Computed values

| Crystal | Symmetry | Case | Theory | Remark | Result | expt. |
|---|---|---|---|---|---|---|
| BeSnP2 | I-42d | C on P's site | r2SCAN with HSE06 band edges | - | transition level above valence band (0/-1) 0.04 eV; transition level below conduction band (0/-1) 1.60 eV | - |
| Ag$_8$Hg$_7$MoSb$_8$Se$_{16}$ | P1, No. 1 | - | r2SCAN+rVV10 | with spin-orbit coupling | energy above competing phases 167 meV/atom | - |
| N$_3$WY | R3c, No. 161 | n-type carriers | r2SCAN + SOC | - | Seebeck coefficient at 600 K (doping 1e+18 per cm³) -683 μV/K; Seebeck coefficient at 600 K (doping 1e+19 per cm³) -485 μV/K; Seebeck coefficient at 600 K (doping 1e+20 per cm³) -288 μV/K; Seebeck coefficient at 600 K (doping 1e+21 per cm³) -105 μV/K | - |
| Sc3Ga5O12 | Ia-3d | Ga on Sc's site | r2SCAN with HSE06 band edges | - | transition level below conduction band (+4/+2) 5.10 eV; transition level above valence band (+1/0) 1.07 eV; transition level below conduction band (+1/0) 4.37 eV; transition level above valence band (0/-2) 4.49 eV; transition level below conduction band (0/-2) 0.96 eV | - |
| magnesium perchlorate | P2$_1$/c, No. 14 | - | r2SCAN | - | bulk over shear modulus 1.58; longitudinal sound speed 4.96 km/s; transverse sound speed 2.90 km/s; mean sound speed 3.22 km/s; Debye temperature 409 K; minimum lattice thermal conductivity 1.1 W/(m K) | - |
| NbPt$_4$Se$_{10}$ | C2/m, No. 12 | - | r2SCAN+rVV10 | - | density of states within about 0.4 eV of the Fermi level 0.347 states/eV per atom | - |
| C$_{17}$H$_{17}$NO$_2$S | P2$_1$, No. 4 | - | r2SCAN+rVV10 | - | distance to the next valence band 0.00 eV | - |
| KNaO$_4$S | P-3m1, No. 164 | (01-12) slab, terminated by 2 O over O, from the bulk band edges | HSE06 | - | surface ionization energy 6.4 eV | - |
| ordered Ba$_{0.5}$Sr$_{0.5}$SeO$_3$ | R-3, No. 148 | ε = +1.5% along [1-100], all other strain components zero | r2SCAN | - | lowest optical phonon at the zone centre (negative if imaginary) 71.42 cm⁻¹; mean electronic relative permittivity 2.997; long-wavelength refractive index (mean over directions) 1.731 | - |
| melt-quenched amorphous Ge–As–Te (24 at.% Ge, 36 at.% As and 40 at.% Te) | - | - | r2SCAN with HSE06's shift | a learned potential made the glass | refractive index at 1550 nm 4.202 | - |
| double perovskite Ba2MgWO6 | Fm-3m | - | r2SCAN+U | - | formation energy -3.0 eV per atom | - |
| Ca2Pd2Sb | Immm | - | r2SCAN | - | net magnetic moment 0.0 μB per atom | - |
| WAs | Pnma | - | r2SCAN | doubtful: two programs disagree under PBEsol | extinction coefficient at 589 nm 2.948 | - |
| Ge$_3$Se$_2$TeY$_6$ | C2/m, No. 12 | - | r2SCAN+rVV10 | - | electrons per atom (filled shells, Y 4d) 2.0; electrons per atom (filled shells, Ge 4s) 1.4; band centre from the Fermi level (filled shells, Ge 4s) -7.80 eV; electrons per atom (filled shells, Ge 4p) 3.3; band centre from the Fermi level (filled shells, Ge 4p) -1.35 eV; electrons per atom (filled shells, Te 5s) 1.6 | - |
| C$_{16}$H$_{12}$N$_6$O$_2$ | P2$_1$/c, No. 14 | - | r2SCAN+rVV10 | - | electrons per atom (filled shells, C 2p) 2.7; band centre from the valence band top (filled shells, C 2p) -4.78 eV; electrons per atom (filled shells, H 1s) 0.7; band centre from the valence band top (filled shells, H 1s) -5.24 eV; electrons per atom (filled shells, O 2p) 4.1; band centre from the valence band top (filled shells, O 2p) -5.58 eV | - |
| HfTa$_2$ | P6/mmm, No. 191 | - | vdW-DF3-opt2 | - | lowest optical phonon at the zone centre (negative if imaginary) -79.53 cm⁻¹ | - |
| VOCl | Pmmn | - | GW (G0W0 from r2SCAN) | - | calculated least direct gap 2.25 eV; calculated band gap with spin-orbit coupling 2.18 eV; quasiparticle weight at valence top 0.69; quasiparticle weight at conduction bottom 0.68 | band gap 2.0 eV (orthorhombic layered oxyhalide (FeOCl type), optical absorption), band gap 2.0 eV (bulk) |
| film of largely disordered HfV on a-ZrO$_2$, with 7 interfacial O atoms per nm² | - | - | r2SCAN | a learned potential made the glass | work function of the parted electrode 3.740 eV | - |
| ordered In$_{0.5}$Al$_{0.5}$ | Pmmn, No. 59 | - | PBEsol | - | density 5.498 g/cm³; mean distance to the nearest neighbour 2.934 Å; lattice constant a 3.056 Å; lattice constant b 3.867 Å; lattice constant c 7.247 Å; mean distance from the Al site to its 12 nearest neighbours 3.062 Å | - |
| AlO$_5$ScSr$_2$ | Ima2, No. 46 | - | r2SCAN | signs depend on the cell's orientation | Pockels coefficient (r33) -2.19 pm/V; Pockels coefficient (r13) 0.87 pm/V; Pockels coefficient (r42) 0.28 pm/V; Pockels coefficient (r51) 0.27 pm/V; Pockels coefficient (r23) -0.17 pm/V | - |
| Cu$_2$Pd$_8$Si | C2/m, No. 12 | - | r2SCAN | - | volume 14 Å³ per atom | - |
| Zr2PbO2 | I4/mmm | - | optB88-vdW | - | density of states within about 0.4 eV of the Fermi level 0.479 states/eV per atom | - |
| Cr$_3$Mo$_5$ | Im-3m, No. 229 | - | r2SCAN+rVV10 | - | density of states within about 0.2 eV of the Fermi level 0.565 states/eV per atom | - |
| Nb$_{14}$RhSn | Cmmm, No. 65 | - | r2SCAN | - | calculated band gap 0.0 eV | - |
| ScTa4C4 | I4/m | (110) surface, ending in half a plane of Sc over TaC | r2SCAN | - | surface energy 2.6 J/m² | - |
| CdF$_6$NaRb | P312, No. 149 | - | HSEsol | - | density of states within about 0.2 eV of the Fermi level 1.165 states/eV per atom | - |
| Al$_2$InN$_3$ | P3m1, No. 156 | under uniaxial strain of +2% in the [0001] direction | PBEsol | - | energy relative to the unstrained cell 5.026 meV/atom; uniaxial stress, positive in tension 6.815 GPa | - |
| disilicon dinitride oxide | Cmc2$_1$, No. 36 | H in an interstitial position complexed with a C atom occupying a N lattice site (H$_{i}$–C$_{N}$) | PBE0 | C_N–H_i(-2) is lower with its parts further apart | binding energy (positive if they attract) (C_N(-1) + H_i(-1) → C_N–H_i(-2)) -0.61 eV | - |
| Li2ZnSiS4 | Pmn21 | - | PBEsol | - | mean electron effective mass 0.30 electron masses | - |
| rhombohedral Pt$_2$Te$_3$(0001) on top of cubic Bi$_4$Si$_3$O$_{12}$(110) | - | - | r2SCAN+rVV10 | - | shortest distance across 2.30 Å; interface dipole 0.49 eV | - |
| AuPtTi$_2$ | P4/mmm, No. 123 | - | r2SCAN | - | elastic constant (C11) 291 GPa; elastic constant (C12) 89.1 GPa; elastic constant (C13) 140 GPa; elastic constant (C33) 271 GPa; elastic constant (C44) 99.6 GPa; elastic constant (C66) 41.2 GPa | - |
| Ni$_4$SbZn | C2/m, No. 12 | - | r2SCAN | - | states at the Fermi level per eV per atom of its element (Ni 3d) 0.70; states at the Fermi level per eV per atom of its element (Zn 3d) 0.014; states at the Fermi level per eV per atom of its element (Sb 5s) 0.060; states at the Fermi level per eV per atom of its element (Sb 5p) 0.36 | - |